Calculated properties

We ran r2SCAN meta-GGA on Y2MgPt3Si4 (space group P-4m2) and found that its density of states at the Fermi energy including spin-orbit interaction is 0.27 per eV per atom and its binding energy per atom relative to free atoms (SOC included) is 5.42 eV atom⁻¹.

When IrGe (space group P6<sub>3</sub>/mmc) is calculated with PET-OMat-S (machine-learned potential), the heat of formation is -0.3 eV atom⁻¹. In experiments on IrGe (Pnma), the formation enthalpy is -66.2 kJ/mol (by direct synthesis calorimetry).

When BaSrTiO<sub>4</sub> (space group P2<sub>1</sub>2<sub>1</sub>2<sub>1</sub>) (spin-paired calculation) is calculated with r2SCAN meta-GGA, the crystal density is 4.94 g/cm^3 and the atomization energy per atom is 6.15 eV atom⁻¹.

We ran r²SCAN+U on monoclinic V<sub>2</sub>O<sub>3</sub> and found that its V a-axis RMS displacement at 298 K is 0.057 Å, its rms displacement u<sub>rms</sub> of V along [010] at T = 298 K is 0.058 Å, its u<sub>rms</sub>,∥c(V, 298 K) is 0.056 Å, its O a-axis RMS displacement at 298 K is 0.066 Å, its rms displacement u<sub>rms</sub> of O along [010] at T = 298 K is 0.067 Å and its u<sub>rms</sub>,∥c(O, 298 K) is 0.068 Å.

We ran r2SCAN meta-GGA on AgRhO<sub>3</sub> (space group R-3) and found that its Ag 4d contribution to N(E<sub>F</sub>) in states per eV per Ag atom is 0.41, its Rh 4d contribution to N(E<sub>F</sub>) in states per eV per Rh atom is 1.04 and its O 2p contribution to N(E<sub>F</sub>) in states per eV per O atom is 0.43.

We ran r²SCAN+rVV10 on Si(NH<sub>2</sub>)<sub>2</sub>F<sub>2</sub> (space group C2/m) and found that its energy above the convex hull is 0.0 meV atom⁻¹, its atomization energy per atom is 4.28 eV atom⁻¹ and its crystal density is 2.44 g/cm^3.

When Na<sub>2</sub>CoSi<sub>4</sub>O<sub>10</sub> (space group P-1) is calculated with r²SCAN+U, the average atomic basin volume of sodium from Bader analysis is 9.0 Å3, the average atomic basin volume of cobalt from Bader analysis is 11.4 Å3, the average atomic basin volume of silicon from Bader analysis is 2.8 Å3 and the average atomic basin volume of oxygen from Bader analysis is 17.2 Å3.

We ran r2SCAN meta-GGA on YPd<sub>6</sub>P<sub>4</sub> (space group P-6m2) and found that its shortest Pd–P bond length is 2.35 Å and its shortest Y–P bond length is 2.98 Å.